DFT results

Q: What does the RPA on formation and cohesion (on PBEsol's orbitals) give for LiScSiO4 [Pnma]?
A: The formation energy by the RPA is -3.21 eV per atom and the cohesive energy by the RPA is 5.93 eV per atom.

Task: estimate the the RPA on formation and cohesion (on PBEsol's orbitals) result for double perovskite Sr2AlNbO6.
Answer: formation energy by the RPA -3.24 eV per atom

Task: estimate the the RPA on formation and cohesion (on PBEsol's orbitals) result for tetragonal Na2MgI4 [I-4].
Answer: formation energy by the RPA -1.33 eV per atom and cohesive energy by the RPA 2.41 eV per atom

Task: estimate the the RPA on formation and cohesion (on PBEsol's orbitals) result for hexagonal BN [P63/mmc].
Answer: formation energy by the RPA -1.26 eV per atom and cohesive energy by the RPA 6.42 eV per atom
Measurements on BN (P63/mmc) find a formation enthalpy of -250 kJ/mol (298 K, NIST-JANAF thermochemical tables) and a cohesive energy of 6.6 eV per atom (hexagonal).

Q: What does the RPA on formation and cohesion (on PBEsol's orbitals) give for orthorhombic TiNiSi (remark: from hcp Ti)?
A: The formation energy by the RPA is -0.79 eV per atom.

Task: estimate the the RPA on formation and cohesion (on PBEsol's orbitals) result for cubic RhSn [P213] (remark: from white Sn).
Answer: formation energy by the RPA -0.54 eV per atom